Calculated properties

Task: estimate the r2SCAN+rVV10 with HSE06 band edges result for F-43m CuI(110) on F-43m SiC(110).
Answer: E<sub>v</sub>(CuI) - E<sub>v</sub>(SiC) 0.53 eV and E<sub>c</sub>(CuI) - E<sub>c</sub>(SiC) 0.87 eV

Task: estimate the r2SCAN+rVV10 result for Cs<sub>3</sub>Eu<sub>2</sub>Cl<sub>9</sub> in P-3m1, no. 164.
Answer: basal-plane hole effective mass 2.1 m_0 and hole effective mass along the c axis 14 m_0

Q: What does r2SCAN+rVV10 give for a (11-2) slab of (H<sub>3</sub>O)<sub>2</sub>ZrF<sub>6</sub> in C2/c, no. 15 (top layer F, then H, from the bulk band edges)?
A: The surface ionization potential (IP) is 9.70 eV.

Q: What does HSE06+D3 give for TeBr<sub>3</sub> in Cm, no. 8 (at 1 GPa)?
A: The frequency of the lowest Γ-point optical mode (negative values denote imaginary frequencies) is 30.79 1/cm.

Task: estimate the HSE06 result for NiPd<sub>14</sub>Te in Amm2, no. 38.
Answer: calculated E<sub>g</sub> 0.00 eV

Task: estimate the r2SCAN result for Mn substituting for Sn in alpha-PbO2-type SnO2 in Pbcn (25% Mn).
Answer: calculated max. energy gap near E<sub>F</sub> 1.933 eV and calculated energy of the lowest unoccupied state relative to the highest occupied state 1.933 eV
In the lab, SnO2 (Pbcn) shows a band gap of 3.74 eV (film, optical transmission).

Q: What does r2SCAN give for Zr<sub>2</sub>NbPt in Ama2, no. 40?
A: The avg. Bader vol. (Zr) is 15.3 Å3, the avg. Bader vol. (Nb) is 18.4 Å3 and the avg. Bader vol. (Pt) is 27.3 Å3.

Task: estimate the r2SCAN result for Ca<sub>2</sub>TiIr<sub>3</sub>Ge<sub>4</sub> in P-4m2, no. 115.
Answer: absorption cross section per particle volume (C<sub>abs</sub>/V) for a small sphere immersed in water, 400 to 700 nm 22 μm²/μm³ and absorption cross section per particle volume (C<sub>abs</sub>/V) for a small sphere immersed in water, 700 to 1350 nm 5.7 μm²/μm³

Q: What does r2SCAN+rVV10 give for Nd<sub>3</sub>Cu<sub>3</sub>Sb<sub>4</sub> in I-43d, no. 220?
A: The bulk modulus K is 82 GPa.

Q: What does r2SCAN give for SrCa<sub>6</sub>Ag<sub>2</sub> in C2/m, no. 12?
A: The imaginary part of the interband dielectric function at 0.5 eV is 81, the imaginary part of the interband dielectric function at 0.75 eV is 39, the imaginary part of the interband dielectric function at 1 eV is 21, the imaginary part of the interband dielectric function at 1.25 eV is 13, the imaginary part of the interband dielectric function at 1.5 eV is 8.6 and the imaginary part of the interband dielectric function at 2 eV is 4.4.

Q: What does SOGGA give for Mn<sub>2</sub>PtIn<sub>3</sub> in P4/mmm, no. 123 (on the lattice of Mn2NiIn3)?
A: The average DOS within approximately ±0.2 eV of the Fermi level is 0.589 states/eV per atom, the spin polarization near the Fermi level is 7.16 % and the maximum local spin moment is 2.757 μB.

Q: What does rMS-RPBEl give for a neutral vacant In site in Sr<sub>2</sub>AuIn<sub>6</sub> in P-3, no. 147 (27-atom cell)?
A: The average DOS within approximately ±0.4 eV of the Fermi level is 0.464 states/eV per atom.

Task: estimate the r2SCAN result for the (100) surface of La2NiGaSi2 in Imm2 (8.3 Å film).
Answer: calculated E<sub>g</sub> 0.00 eV

Task: estimate the r2SCAN result for SrMg2Pd2 in I4/mmm.
Answer: Mg quadrupolar coupling magnitude 2.05 MHz, position of the highest-frequency peak in the magnesium NQR spectrum 0.616 MHz, EFG V<sub>zz</sub> (Pd) -6.14 ×10²¹ V/m², asymmetry parameter of the electric field gradient at Pd 0.00, Pd quadrupolar coupling magnitude 98.0 MHz and position of the highest-frequency peak in the palladium NQR spectrum 29.4 MHz

Q: What does r2SCAN+rVV10 give for C4H6HgN8S2 in P21/c?
A: The avg. Bader vol. (Hg) is 23.1 Å3, the avg. Bader vol. (C) is 8.1 Å3, the avg. Bader vol. (N) is 12.5 Å3, the avg. Bader vol. (H) is 6.0 Å3 and the avg. Bader vol. (S) is 25.3 Å3.

Task: estimate the r2SCAN+rVV10 result for Tl<sub>2</sub>BaPaCl<sub>8</sub> in Pmmm, no. 47.
Answer: energy separation to the next valence band of the same spin 1.41 eV

Task: estimate the r2SCAN+U result for Mg<sub>2</sub>MnPuO<sub>6</sub> in R3, no. 146.
Answer: EFG V<sub>zz</sub> (Mn) 0.078 ×10²¹ V/m², asymmetry parameter of the electric field gradient at Mn 0.00, Mn quadrupolar coupling magnitude 0.625 MHz and position of the highest-frequency peak in the manganese NQR spectrum 0.188 MHz

Q: What does PBEsol give for Hf<sub>2</sub>TiGa<sub>2</sub> in P4/mbm, no. 127?
A: The magnetization M is 0.18 Bohr magnetons per atom.

Task: estimate the r2SCAN result for TbMn4Al8 in I4/mmm (remark: 4f moments left out).
Answer: logarithmic volume derivative of the magnetic moment 1.43 and bulk modulus −V(∂P/∂V) 95.8 GPa

Task: estimate the r2SCAN+U+rVV10 result for TlSrTiBr<sub>6</sub> in Cc, no. 9.
Answer: EFG V<sub>zz</sub> (Ti) 8.13 ×10²¹ V/m², asymmetry parameter of the electric field gradient at Ti 0.12, Ti quadrupolar coupling magnitude 48.6 MHz and position of the highest-frequency peak in the titanium NQR spectrum 10.4 MHz

Task: estimate the MACE-MPA-0 (machine-learned potential) result for ordered HgSe<sub>0.75</sub>Te<sub>0.25</sub> in Cm, no. 8 (on the lattice of Cd4Se3Te).
Answer: frequency of the lowest Γ-point optical mode (negative values denote imaginary frequencies) 14.87 1/cm

Task: estimate the r2SCAN with HSE06 band edges result for the Ga<sub>2</sub>AsP(110)–HfRh<sub>3</sub> interface (remark: this method failed its lab check).
Answer: Schottky barrier to the conduction band 0.92 eV and Schottky barrier to the valence band 0.89 eV

Q: What does HSE06 give for DyCdGa in P-62m?
A: The intrinsic charge-carrier density (n<sub>i</sub>, 300 K) is 3.5e+20 cm⁻³, the intrinsic charge-carrier density (n<sub>i</sub>, 600 K) is 3.8e+20 cm⁻³ and the intrinsic charge-carrier density (n<sub>i</sub>, 900 K) is 4.5e+20 cm⁻³.

Q: What does r2SCAN+rVV10 give for Zn<sub>3</sub>WO<sub>6</sub> in R-3, no. 148?
A: The formation enthalpy is -1.88 eV/atom.

Q: What does r2SCAN give for Mg<sub>3</sub>Zr<sub>2</sub>Ga<sub>3</sub> in Pmmm, no. 47?
A: The imaginary part of the interband dielectric function at 0.5 eV is 27, the imaginary part of the interband dielectric function at 0.75 eV is 19, the imaginary part of the interband dielectric function at 1 eV is 19, the imaginary part of the interband dielectric function at 1.25 eV is 22, the imaginary part of the interband dielectric function at 1.5 eV is 21 and the imaginary part of the interband dielectric function at 2 eV is 21.

Task: estimate the revTPSS result for orthorhombic SmCrO<sub>3</sub> (remark: 4f moments left out).
Answer: Cr spin moment 2.25 μB

Task: estimate the r2SCAN result for a (0001) slab of NbC<sub>6</sub> in R-3m, no. 166 (remark: perhaps lowered by a distortion).
Answer: surface energy γ 0.58 J m⁻²

Task: estimate the r2SCAN result for Mg<sub>3</sub>Ga<sub>4</sub> in Immm, no. 71.
Answer: Ga-4s N(E<sub>F</sub>) per eV per Ga atom 0.099 and Ga-4p N(E<sub>F</sub>) per eV per Ga atom 0.36

Q: What does r2SCAN give for Hf6FeAl2 in P-62m?
A: The magnetization M is 0.00 Bohr magnetons per atom.

Task: estimate the r2SCAN result for Pb<sub>3</sub>IrO<sub>7</sub> in Cmcm, no. 63.
Answer: volume 13.5 Å^3/atom

Task: estimate the r2SCAN result for La<sub>4</sub>ScZn in P4/mmm, no. 123.
Answer: electron occupation of the 5d subshell per lanthanum atom 2.5, occupied La 5d band centre relative to E<sub>F</sub> -1.01 eV, electron occupation of the 4f subshell per lanthanum atom 0.1, occupied La 4f band centre relative to E<sub>F</sub> -0.66 eV, electron occupation of the 3d subshell per scandium atom 1.6 and occupied Sc 3d band centre relative to E<sub>F</sub> -0.70 eV

Task: estimate the r2SCAN result for ordered Ba<sub>0.5</sub>Sr<sub>0.5</sub>Te in R-3m, no. 166.
Answer: ε(0) 11.0